Computed values

## GeSiTi (space group C2/c, No. 15)
r2SCAN results
volume: 15 Å³ per atom

## AlMnPt (space group P63/mmc, No. 194)
r2SCAN results
volume: 15 Å³ per atom

## Au2BaBiIn (space group I-4m2, No. 119)
r2SCAN+rVV10 results
volume: 27 Å³ per atom

## BaCu2GeSe4 (space group I222, No. 23)
PET-MAD-S 1.6+D3(BJ) (machine-learned potential) results
volume: 25 Å³ per atom

## B3LiS6Sr (space group Cc, No. 9)
r2SCAN results
volume: 21 Å³ per atom
lab value: volume 20.75 Å³/atom (diffraction)

## AlNi3Pd3Ti5 (space group Imm2, No. 44), under an applied pressure of 12 GPa
EAM (force field) results
remark: doubtful: it relaxed to a cell whose proportions differ from the given one's by over 8%
volume: 14 Å³ per atom

## AsAuHLa (space group P3m1, No. 156)
HSE06 results
volume: 19 Å³ per atom

## C14H24N2NiO15P4 (space group C2/c, No. 15)
r2SCAN+rVV10 results
volume: 9 Å³ per atom
lab value: volume 9.56 Å³/atom (293 K, diffraction)

## graphitic zinc oxide
r2SCAN results
volume: 11 Å³ per atom
lab value: ZnO (P63mc): volume 11.90 Å³/atom (298 K, diffraction)

## Nb4InAlC2 (space group P-6m2)
r2SCAN results
volume: 15 Å³ per atom

## Sr6La2Al5Ta3O24 (space group R-3m)
HSE06 results
volume: 12 Å³ per atom

## BeHg3Te4 (space group I-42m)
HSE06 results
volume: 31 Å³ per atom

## As2Ga3InSb2 (space group R3m, No. 160)
HISS results
volume: 27 Å³ per atom

## UNb2O7 (space group Cmcm)
r2SCAN+U results
volume: 13 Å³ per atom
lab value: volume 12.96 Å³/atom (diffraction)

## BaFHO (space group Pmn21, No. 31)
r2SCAN results
volume: 17 Å³ per atom

## Cd3Se7Zn4 (space group R3m, No. 160), (0001) plane strained biaxially by +1%
PBEsol results
volume: 25 Å³ per atom

## Ra2Cu2NpS5 (space group C2/m)
r2SCAN results
volume: 24 Å³ per atom

## Pd4Sr3Y (space group Cm, No. 8)
PBEsol results
remark: doubtful: it relaxed to a cell whose proportions differ from the given one's by over 8%
volume: 25 Å³ per atom

## NbRh3 (space group Pm-3m, No. 221)
HSEsol results
volume: 14 Å³ per atom
lab value: volume 14.34 Å³/atom (diffraction)

## CdSe (space group Fm-3m)
HSE06 results
volume: 23 Å³ per atom
lab value: CdSe (P63mc): volume 28.05 Å³/atom (diffraction)

## Mg3SeTe3Zn (space group Cm, No. 8)
PBEsol results
volume: 30 Å³ per atom

## Hf4N4Nb (space group I4/m, No. 87)
r2SCAN results
volume: 13 Å³ per atom

## Rh4Sn7Pb (space group P-43m)
MACE-MPA-0 (machine-learned potential) results
volume: 22 Å³ per atom

## σ-AlTa2 (space group P42/mnm, No. 136), (110) plane strained biaxially by +1.2%
PET-OMAD-S (machine-learned potential) results
volume: 17 Å³ per atom

## CeDy2S6Tl3 (space group C2/m, No. 12)
r2SCAN+rVV10 results
volume: 26 Å³ per atom

## Hf3O8Zr (space group P-4m2, No. 115), (100) plane strained biaxially by -2.25%
TM results
volume: 11 Å³ per atom

## Ga2HgI8Pb (space group C2/m, No. 12)
r2SCAN+rVV10 results
volume: 42 Å³ per atom

## TaV2 Laves phase (space group Fd-3m, No. 227)
r2SCAN results
volume: 15 Å³ per atom
lab value: volume 15.29 Å³/atom (diffraction)

## melilite-type MnO7Si2Sr2
HSE06 results
volume: 14 Å³ per atom
lab value: volume 14.21 Å³/atom (293 K, diffraction)

## CsRbZn2P2 (space group P-3m1)
PBEsol results
volume: 26 Å³ per atom

## CsPbIBr2 (space group Pmn21)
PBEsol results
volume: 39 Å³ per atom

## Ba3Ge16Rh4 (space group I4/mmm, No. 139)
r2SCAN results
volume: 21 Å³ per atom
lab value: volume 20.64 Å³/atom (293 K, diffraction)